Computed values

With r2SCAN, we obtain for NbCo4Au (space group F-43m) a site moments (Nb) of -0.64 μB, a site moments (Co) of 1.81 μB and a site moments (Au) of -0.04 μB.
With r²SCAN+rVV10, we obtain for cubic Fr₂NaAmBr₆ (space group Fm-3m, #225) a site moments (Am) of 5.83 μB.
Calculations on tetragonal GdU₄N₄S₅ (space group I4/mmm, #139) with r2SCAN yield a site moments (Gd) of 6.96 μB and a site moments (N) of 0.13 μB.
With r2SCAN, we obtain for pyrochlore Gd₂Ir₂O₇ a site moments (Gd) of 6.84 μB and a site moments (Ir) of 0.50 μB. When it is measured, the ordered moment is 0.3 μB (pyrochlore, powder, for Ir).
With r²SCAN+U, we obtain for LiSrCrF6 (space group P312) a site moments (Cr) of 2.41 μB.
With r2SCAN, we obtain for tetragonal Ca₂YMg₃ (space group P4/mmm, #123) a site moments (Y) of 0.16 μB.
Calculations on triclinic K₃Gd(C₂O₄)₃·3H₂O (space group P-1, #2) with r²SCAN+rVV10 yield a site moments (Gd) of 6.90 μB.
With r2SCAN, we obtain for tetragonal Sc₆CoRu (space group I4/mmm, #139) a site moments (Co) of 1.38 μB and a site moments (Ru) of 0.23 μB.
Calculations on triclinic C₁₈H₁₆CuNa₂O₁₆ (space group P-1, #2) with r²SCAN+rVV10 yield a site moments (Cu) of 0.66 μB.
With r2SCAN, we obtain for tetragonal Co₃Pt (space group I4/mmm, #139) a site moments (Pt) of 0.38 μB.
With r2SCAN, we obtain for tetragonal FeRh₄ZnIn₂ (space group P4/mmm, #123) a site moments (Fe) of 3.48 μB and a site moments (Rh) of 0.33 μB.
Calculations on Th3P4-type U₃As₄ (space group I-43d, #220) with r2SCAN yield a site moments (U) of 2.03 μB and a site moments (As) of -0.18 μB. As measured, U3As4 (I-43d) has an ordered moment of 1.82 μB (for U, neutron diffraction).
Calculations on monoclinic K₃ScU₂Se₆ (space group C2/m, #12) with r²SCAN+rVV10 yield a site moments (Sc) of 0.11 μB and a site moments (U) of 2.63 μB.
With r²SCAN+U+rVV10, we obtain for orthorhombic Cs₂VBr₄Cl₂ (space group Fmmm, #69) a site moments (V) of 1.01 μB.
Calculations on rhombohedral Fe₄CoAl₂ (space group R-3m, #166) with r2SCAN yield a site moments (Co) of 1.31 μB and a site moments (Al) of -0.10 μB.
With r2SCAN, we obtain for tetragonal CaFeRuGe₂ (space group I-4m2, #119) a site moments (Fe) of 2.61 μB, a site moments (Ru) of 0.13 μB and a site moments (Ge) of -0.05 μB.
With r2SCAN, we obtain for monoclinic CrMn₆Ga₃ (space group P2₁/m, #11) a site moments (Cr) of -3.10 μB.
Calculations on tetragonal BaCu₂InS₄ (space group I-42m, #121) with r2SCAN yield a site moments (Cu) of 0.14 μB and a site moments (S) of 0.04 μB.
Calculations on Rb2Cu3CoF12 (space group C2/m) with r²SCAN+U yield a site moments (Co) of 3.04 μB.
Calculations on trigonal Ba₆PtZn (space group P-31c, #163) with r2SCAN yield a site moments (Zn) of 0.07 μB.
With r2SCAN, we obtain for cubic TaNbMoMn (space group F-43m, #216) a site moments (Ta) of -0.27 μB, a site moments (Nb) of -0.32 μB, a site moments (Mo) of 0.17 μB and a site moments (Mn) of 1.34 μB.
With r2SCAN, we obtain for hexagonal Ti₂Mn₃Ge (space group P6₃/mmc, #194) a site moments (Ti) of -0.68 μB.
Calculations on tetragonal Sr₂IrO₄ (space group I4/mmm, #139) with r2SCAN yield a site moments (Ir) of 0.42 μB. In the lab, Sr2IrO4 (tetragonal layered perovskite, I41/acd) shows an ordered moment of 0.208 μB (single crystal, for Ir, 4 K, single-crystal neutron diffraction).
With r2SCAN, we obtain for cubic CaRh₃C (space group Pm-3m, #221) a site moments (Rh) of 0.12 μB.